{"formula": "CdSnO2", "sg": "Pmn2_1", "case": "uniaxially strained by +1.5% along [010]", "xc": "rev-vdW-DF2", "average volume per atom [Å^3/atom]": 16}
{"formula": "Ba2CaTeO6", "sg": "Fm-3m", "case": "Te vacancy", "xc": "r²SCAN with HSE06 band edges", "remark": "further charges may be stable", "300 K emission peak width (FWHM) for capture of a CBM electron by the -1 charge state [eV]": 0.57}
{"formula": "Cu5Sn", "sg": "Cmmm", "xc": "r²SCAN", "electric field gradient (EFG) Vzz at tin nuclei [×10²¹ V/m²]": 2.21, "EFG asymmetry parameter η at the Sn site": 0.65}
{"formula": "La2LuAlO6", "sg": "R-3", "xc": "r²SCAN", "E_form [eV atom⁻¹]": -3.6}
{"formula": "YCo2Zn", "sg": "R3m", "xc": "r²SCAN", "remark": "doubtful", "frequency of the lowest Γ-point optical mode (negative values denote imaginary frequencies) [cm-1]": 106.2}
{"formula": "TeP2O6ClF", "sg": "P3", "xc": "HLE16", "average electronic part of the relative permittivity": 2.727, "zero-frequency electronic refractive index (directional average)": 1.651, "optical birefringence (extraordinary minus ordinary)": -0.119}
{"formula": "Cs6TaNbSe8", "sg": "P-43m", "xc": "HSE", "calculated minimum direct band gap [eV]": 2.944, "median energy of optical transitions [eV]": 6.675}
{"formula": "Ca3NbO6", "sg": "P21/c", "case": "(001) surface, ending in half a plane of O over O and CaNb and, on the other side, ending in half a plane of O over O and Ca", "xc": "r²SCAN", "mean surface excess energy per unit area [J/m²]": 0.53, "tensile surface stress averaged over both faces and all in-plane directions [N/m]": 0.7}
{"formula": "B1 MgO", "case": "S_O defect", "xc": "r²SCAN with HSE06 band edges", "remark": "further charges may be stable", "(0/+1) defect level above the top of the valence band [eV]": 1.17, "donor ionization energy (0/+1) [eV]": 5.38}
{"formula": "Sr2Pd5Pt5", "sg": "Pmmm", "xc": "r²SCAN", "G [GPa]": 66.0, "Young's modulus [GPa]": 173, "Poisson's ratio ν": 0.31, "mass density [g/cm^3]": 12.6, "bulk modulus of elasticity [GPa]": 149, "universal anisotropy": 0.07}
{"formula": "SrPd3P2", "sg": "C2/m", "xc": "r²SCAN", "ε2 at 3 eV excluding the intraband (Drude) term": 7.9, "ε2 at 5 eV excluding the intraband (Drude) term": 5.8}
{"formula": "Rb3GdBr6", "sg": "C2", "xc": "r²SCAN+rVV10", "hole mass along an axis tilted 4° from [101] [mₑ]": 6.2, "hole effective mass along b [mₑ]": 8.3, "m*h (∥ [10−1]) [mₑ]": 20}
{"formula": "Ba2CoTeO6", "sg": "C2/m", "xc": "r²SCAN+U", "absolute value of the spin moment μS at the Co site (SOC included) [Bohr magnetons]": 2.59}
{"formula": "MnSbSe2Cl", "sg": "C2/m", "xc": "r²SCAN", "G [GPa]": 19, "Young's modulus [GPa]": 47}
{"formula": "ScSe", "sg": "P-6m2", "xc": "rev-vdW-DF2", "average volume per atom [Å^3/atom]": 20, "experimental value": "ScSe (Fm-3m): volume 20.09 Å³/atom (diffraction)"}
{"formula": "Na2BiInTe4", "sg": "P2/m", "xc": "r²SCAN+rVV10", "energy above the ground-state hull [meV per atom]": 22, "E_coh per atom [eV atom⁻¹]": 2.85, "mass density [g/cm^3]": 5.89, "spin-orbit-corrected formation energy per atom [eV atom⁻¹]": -0.629}
{"formula": "Fe5AlSi4", "sg": "P4/mmm", "xc": "r²SCAN with the coupling to phonons", "Sommerfeld coefficient γ (r2SCAN, SOC-corrected where applicable) [mJ/(mol K²)]": 4.24}
{"formula": "bulk 2H-WSe2", "case": "F_i diffusion, -1 charge state", "xc": "HSE", "remark": "r2SCAN's barrier changed by -0.10 eV from the smaller supercell to the larger, so it may not be converged in the cell's size; this method missed its lab check", "migration energy within the (0 0 1) plane [eV]": 1.33}
{"formula": "Zr2BeP", "sg": "P21/m", "xc": "r²SCAN", "electric field gradient (EFG) Vzz at beryllium nuclei [×10²¹ V/m²]": 0.29, "EFG asymmetry parameter η at the Be site": 0.65, "absolute value of eQV_zz/h at the beryllium nucleus [MHz]": 0.367, "highest ν_NQR(Be) [MHz]": 0.196, "electric field gradient (EFG) Vzz at phosphorus nuclei [×10²¹ V/m²]": -1.06, "EFG asymmetry parameter η at the P site": 0.31}
{"formula": "BiGa15Te8Se32", "sg": "I-4", "xc": "r²SCAN", "E_form [eV atom⁻¹]": -0.5}
{"formula": "SrCo2Ga", "sg": "R-3m", "xc": "r²SCAN", "maximum sphere-projected spin moment [Bohr magnetons]": 1.67}
{"formula": "Fm-3m Cu(100) on Pm-3m RbGeI3(100)", "xc": "r²SCAN+rVV10", "remark": "this method failed a lab check: work of separation", "ideal work of separation (W_sep) [J/m²]": 1.03}
{"formula": "ThNF", "sg": "R-3m", "xc": "HSE", "high-frequency dielectric constant ε∞": 4.64, "index of refraction": 2.15, "refractive index anisotropy (Δn)": 0.244, "sub-bandgap reflectance": 0.134, "electronic polarizability volume [Å³ per formula unit]": 6.17}
{"formula": "MnPd12Ag3", "sg": "P4/mmm", "case": "one silver and one palladium atom with their lattice sites swapped, charge: 0", "xc": "r²SCAN", "formation energy of a close antisite pair [eV]": -0.05}